Computed values

Q: What does r2SCAN meta-GGA give for Ruddlesden-Popper K3Zn2F7?
A: The mean atomic volume is 14.4 Å^3/atom.
In experiments on it, the volume is 14.54 Å³/atom (diffraction).

Task: estimate the r2SCAN meta-GGA result for BaLa2O4 (space group #63).
Answer: mean atomic volume 18.4 Å^3/atom

Task: estimate the MACE-MPA-0+D3(BJ) (machine-learned potential) result for In2SeS (space group #156).
Answer: mean atomic volume 28.7 Å^3/atom

Q: What does r2SCAN meta-GGA give for HfOs (space group #221)?
A: The mean atomic volume is 17.1 Å^3/atom.
As measured, it has a volume of 16.99 Å³/atom (diffraction).

Task: estimate the r2SCAN meta-GGA result for ScCu4In (space group F-43m).
Answer: mean atomic volume 14.4 Å^3/atom

Q: What does r²SCAN+rVV10 give for CaYPt2 (space group #123)?
A: The mean atomic volume is 20.8 Å^3/atom.

Q: What does r²SCAN+U give for Zn3MnO4 (space group #31)?
A: The mean atomic volume is 12.2 Å^3/atom.

Task: estimate the PET-OMat-S+D3(BJ) (machine-learned potential) result for mercury telluride (space group #62).
Answer: mean atomic volume 32.1 Å^3/atom
Measurements on HgTe (F-43m) find a volume of 33.70 Å³/atom (diffraction).

Task: estimate the HSE06+D3 result for strontium gallate (space group #14).
Answer: mean atomic volume 14.0 Å^3/atom
In the lab, it shows a volume of 14.42 Å³/atom (diffraction).

Q: What does SevenNet-l3i5 (machine-learned potential) give for HfZrTi2Si8 (space group #6) ((100) plane strained biaxially by -0.8%)?
A: The mean atomic volume is 15.4 Å^3/atom.

Task: estimate the MACE-MPA-0 (machine-learned potential) result for CsNaCd2Sb2 (space group #164).
Answer: mean atomic volume 33.4 Å^3/atom

Q: What does r2SCAN meta-GGA give for Li2InGaSe2Te2 (space group P1)?
A: The mean atomic volume is 28.0 Å^3/atom.

Q: What does DFT (PBEsol) give for Pt3Rh3Al2 (space group #47)?
A: The mean atomic volume is 14.0 Å^3/atom.

Task: estimate the r²SCAN+rVV10 result for YbSiCl (space group #164).
Answer: mean atomic volume 22.7 Å^3/atom

Task: estimate the r²SCAN+rVV10 result for CaCoNiSi2 (space group #119).
Answer: mean atomic volume 14.8 Å^3/atom

Task: estimate the PBEsol+D3 result for C6HBr2N3O6 (space group #5).
Answer: mean atomic volume 13.4 Å^3/atom
In the lab, it shows a volume of 14.61 Å³/atom (296 K, diffraction).

Task: estimate the HSE06 hybrid DFT result for Ti2NbSi2 (space group #127) (uniaxial strain ∥ [110]: +1.5%).
Answer: mean atomic volume 15.3 Å^3/atom

Q: What does r2SCAN meta-GGA give for K2ScTlI6 (space group #146)?
A: The mean atomic volume is 45.3 Å^3/atom.

Q: What does PBEsol, at 300 K with vibrations, on the crystal relaxed again in that give for Al2SiO4(OH)2 (space group #62)?
A: The mean atomic volume is 8.2 Å^3/atom.

Q: What does r²SCAN+rVV10 give for C10H18BF3NO3PS (space group #2)?
A: The mean atomic volume is 9.5 Å^3/atom.

Task: estimate the r2SCAN meta-GGA result for Sr3TiFe2O9 (space group #123) (uniaxial strain ∥ [110]: -0.8%).
Answer: mean atomic volume 11.5 Å^3/atom

Q: What does r²SCAN+rVV10 give for La4SnSb2Te (space group #119)?
A: The mean atomic volume is 34.7 Å^3/atom.

Q: What does DFT (PBEsol) give for In4GaN5 (space group C2/m)?
A: The mean atomic volume is 12.0 Å^3/atom.

Task: estimate the r2SCAN meta-GGA result for Hf2CO (space group #123).
Answer: mean atomic volume 12.0 Å^3/atom